r2SCAN predicts that CsSiH5 (Imma) has an average Bader charge of Cs of 0.85 e, an average Bader charge of Si of 2.70 e and an average Bader charge of H of -0.71 e. r2SCAN+rVV10 predicts that Rb3ZnBr5 (Pnma, #62) has a max. phonon frequency of 245 cm-1, a highest zone-centre LO frequency of 245 cm-1, an average phonon frequency ⟨ω⟩ of 88 cm-1, a Debye temperature from the first moment of the phonon density of states of 169 K, a largest gap in the vibrational density of states (VDOS) of 69 cm-1 and a zero-point energy correction of 16.4 meV per atom. HSE06 predicts that I on Te's site in InSiTe (R-3m) has a (+/0) charge transition level above the VBM of 0.88 eV and a (+/0) charge transition level below the CBM of 0.02 eV. HSE06 predicts that Sc6As5P (C2/m) has a theoretical band gap of 0.00 eV. r2SCAN+rVV10 and r2SCAN gives ordered GeTe0.75Se0.25 (R3m, #160) a maximum longitudinal piezoelectric modulus e of 2.73 C/m2, a largest longitudinal piezoelectric charge coefficient of 87.6 pC/N, a max. piezo charge constant d (shear mode) of 171 pC/N, an absolute hydrostatic piezoelectric constant d_h of 37.0 pC/N, a maximum longitudinal piezoelectric voltage coefficient g_33* of 129 mV m/N and a maximum thickness-mode electromechanical coupling coefficient k_t² of 19.5 %. r2SCAN predicts that LiPF6 (R-3, #148) has a u_rms,∥c(Li, 298 K) of 0.138 Å, a root mean square atomic displacement (Li, ⊥ c, 298 K) of 0.140 Å, a u_rms,∥c(P, 298 K) of 0.093 Å, a root mean square atomic displacement (P, ⊥ c, 298 K) of 0.099 Å, a u_rms,∥c(F, 298 K) of 0.127 Å and a root mean square atomic displacement (F, ⊥ c, 298 K) of 0.130 Å. r2SCAN+rVV10 predicts that elpasolite Cs2NaTmBr6 has a cell volume per atom of 34.5 Å³ per atom. HSE06+D3 predicts that a two-dimensional crystal of ZrTeS4 (C2/m, #12) (number of layers: 2) has a cleaving energy of 0.23 J/m2. r2SCAN+rVV10 gives CdIn2Se4 (I-42m, #121) an average Bader charge of Cd of 0.77 e, an average Bader charge of In of 1.12 e and an average Bader charge of Se of -0.75 e. r2SCAN+rVV10 predicts that RbInPaCl6 (P-31c, #163) has an energy above the convex hull of 41 meV per atom, a cohesion energy of 4.03 eV/atom, a mass per unit volume of 3.48 g/cc and an energy of formation including the spin-orbit interaction of -2.001 eV/atom. an index that was given by hand gives NaRh6Sb4 (P-6m2, #187) (gap: HSE06, wavelength: 193, period: 100, width: 30, height: 150) (remark: with an index that was given by hand) a polarization extinction ratio (PER) of the wire grid at 193 nm of 15.1 dB, a TM transmittance of the wire-grid polarizer at 193 nm of 28 %, a real part of the film's complex refractive index at 193 nm of 1.26 and a thin-film extinction coefficient (k) at λ = 193 nm of 2.02. HSE06 gives a neutral Sn-on-Zr antisite (4-fold site) in Zr6AuSn2 (P31m) (27-atom cell) a DOS within ~0.4 eV of E_F of 0.609 states/eV per atom. r2SCAN gives NbF5 (C2/m, #12) a unit cell dimension a of 9.567 Å, a b of 14.411 Å, a length of lattice vector c of 5.011 Å and an angle between the a and c axes of 97.88 degrees. Experimentally, NbF5 (C2/m) has a = 9.486, b = 14.297, c = 4.989 Å (single crystal, 100 K, single-crystal XRD, on the paper's own axes). r2SCAN predicts that YCu11Al (C2/m, #12) has a bare conduction-electron plasma energy E_p of 5.18 eV, a lowest principal unscreened plasma frequency of 4.44 eV, a lowest plasmon frequency of 12.44 eV, a negative of the ratio of the real to the imaginary part of the permittivity at 633 nm of 1.0, a solar absorptivity of the opaque material of 26 % and a light transmittance τ_v of a 10 nm layer of 31 %. PBEsol predicts that LiBeP (R-3m, #166) has a directionally averaged hole effective mass (harmonic mean) of 0.335 m₀, a polycrystalline shear modulus in the Voigt-Reuss-Hill approximation of 54.77 GPa, a Hill-averaged Young's modulus of 129.7 GPa, an elastic constant C11 of 165.7 GPa and an elastic constant C12 of 34.50 GPa. r2SCAN with HSE06 band edges gives an yttrium self-interstitial in tetragonal YOF (P4/nmm, #129) a PL band width W(300 K) for hole capture by the +2 state of 0.62 eV. r2SCAN predicts that TaFeZn (R-3m) has a theoretical band gap of 0.00 eV. r2SCAN gives Mg2Pd3Si (R-3m) a volume-normalized absorption cross section of a small nanosphere in water (400–700 nm) of 21 μm²/μm³ and a volume-normalized absorption cross section of a small nanosphere in water (700–1350 nm) of 3.9 μm²/μm³. r2SCAN+U gives NiVO(PO4)2 (Pnma, #62) a maximum spin moment within an atomic sphere of 1.74 μB, an avg. spin splitting (VBM − 1 eV to VBM) of 0.007 eV, an average spin splitting in the lowest 1 eV of unoccupied states of 0.002 eV and an energy of the most stable non-altermagnetic spin configuration with respect to the most stable altermagnetic one of 0.4 meV per magnetic atom. r2SCAN+U+rVV10 predicts that CsRbCo2Br8 (P-1, #2) has a theoretical E_g (direct) of 1.36 eV. r2SCAN predicts that La2Nb2N5 (C2/m, #12) has a cell volume per atom of 14.6 Å³ per atom. r2SCAN with HSE06's shift predicts that Sn-Ga-W-O glass (cation ratio Sn:Ga:W = 60:31:9) (remark: a learned potential made the glass) has a theoretical Tauc gap of 2.935 eV and a refractive index at 633 nm of 2.034. r2SCAN predicts that ScNiCuZn (F-43m, #216) has a shortest Ni–Zn bond length of 2.62 Å, a shortest Sc–Cu bond length of 2.62 Å and a shortest Sc–Ni bond length of 2.62 Å. HSE06 gives AgTaNbMo3 (Cmm2, #35) a DOS within ~0.2 eV of E_F of 0.623 states/eV per atom. r2SCAN+rVV10 gives orpiment (As2S3) (P21/c) a cell volume per atom of 23.6 Å³ per atom. Measurements on it find a volume of 23.38 Å³/atom (diffraction). r2SCAN gives KNaPrNbO5 (P4/nmm, #129) a u_rms,∥c(Nb, 298 K) of 0.067 Å, a root mean square atomic displacement (Nb, ⊥ c, 298 K) of 0.071 Å, a u_rms,∥c(O, 298 K) of 0.110 Å and a root mean square atomic displacement (O, ⊥ c, 298 K) of 0.092 Å. r2SCAN predicts that Sc2PdZn6 (C2/m) has a reflectivity (450 nm) of 49 %, a reflectivity (550 nm) of 53 %, a reflectivity (633 nm) of 60 % and a reflectivity (650 nm) of 61 %. r2SCAN gives YbFeGe (C2/m) a n(Ge 4s) per atom summed over filled states of 1.3, a normalized first moment of the occupied Ge 4s projected density of states about E_F of -9.00 eV, a n(Ge 4p) per atom summed over filled states of 3.1 and a normalized first moment of the occupied Ge 4p projected density of states about E_F of -3.01 eV. perturbation theory (r2SCAN) predicts that HgCdIn4Se8 (F-43m, #216) (temperature: 600, bands: hse06, carriers: holes, doping: 19) has an electronic dielectric constant supplied to AMSET of 9.5. HSE06 gives an indium self-interstitial in InNbO4 (C2/m, #12) a (3+/+) charge transition level above the VBM of 2.71 eV and a (3+/+) charge transition level below the CBM of 2.35 eV. r2SCAN predicts that Ti4ZnGeC2 (P-6m2) has a N(E_F) of 0.38 per eV per atom. rigid-ion Morse (force field) predicts that Ti3SiO8 (Immm) has a bulk modulus B_0 of 241 GPa.